Computed values

C8KO8Y (space group P4/mcc) | r²SCAN | r2SCAN gap without the coupling: 2.59 eV
K3Nb2O8Sc (space group P-3m1) | r²SCAN | r2SCAN gap without the coupling: 4.44 eV
I2Mg2Te (space group R-3m) | r²SCAN | r2SCAN gap without the coupling: 2.17 eV
Bi3Co3MgNb2 (space group Cc) | r²SCAN | r2SCAN gap without the coupling: 1.02 eV
C3H8ClNO4 (space group P2_1/c) | r²SCAN | r2SCAN gap without the coupling: 6.99 eV
CaLa2O6Sn (space group R3) | r²SCAN | r2SCAN gap without the coupling: 4.60 eV
C8H7CuIN3 (space group P-1) | r²SCAN | r2SCAN gap without the coupling: 1.54 eV
Hg2O7Te2 (space group C2/c) | r²SCAN | r2SCAN gap without the coupling: 2.19 eV
BaCuP (space group P2_13) | r²SCAN | r2SCAN gap without the coupling: 1.04 eV
Ba2K3O6Pa (space group C2/m) | r²SCAN | r2SCAN gap without the coupling: 3.75 eV
F8Hg2Si (space group C2/m) | r²SCAN | r2SCAN gap without the coupling: 2.50 eV
BiO3Rh (space group R3c) | r²SCAN | r2SCAN gap without the coupling: 0.78 eV [experiment: BiO3Rh (Pnma): band gap 1.3 eV (powder, diffuse reflectance)]